TaMo (space group #123), superlattice with a 3 + 3 repeat by DFT-PBEsol => volume 16 Å³/atom
spinel Y₂MgSe₄ by DFT-HSE06 => calculated band gap 2.2 eV
NaBiTi₂O₆ (space group #99) by GW (G₀W₀@PBE) => calculated band gap 4.2 eV [experimental value: Bi0.5Na0.5TiO3 (rhombohedral perovskite, R3c): band gap = 3.3 eV]
LiBe(SO₄)F (space group #9) by DFT-r2SCAN => calculated band gap 7.4 eV
neltnerite (CaMn₆SiO₁₂) by r2SCAN+U (remark: the magnetic order is undecided) => magnetic moment 1.2 μB/atom
Nb5B12 (space group P6/mmm) by DFT-PBE => density 6.08 g/cm³, energy above competing phases -31 meV/atom, cohesive energy 7.14 eV/atom, states at Fermi level 0.20 per eV per atom
B3P2N (space group Imm2) by PBE+D3(BJ) => volume 10 Å³/atom
VCl₂ (space group #225) by DFT-PBEsol => formation energy -0.8 eV/atom [experimental value: VCl2 (P-3m1): formation enthalpy = -452 kJ/mol (298 K)]